DFT results

[r2SCAN] Ta3MoNi2B4 (Pmm2): compression modulus = 296 GPa
[HSE06] PtPbSbO6 (P312): compression modulus = 122 GPa
[PBEsol] TaRhPt2 (P4/mmm): compression modulus = 295 GPa
[rev-vdW-DF2] beta-PdH: compression modulus = 185 GPa; vs lab value: bulk modulus = 147 GPa (X-ray diffraction to 100 GPa)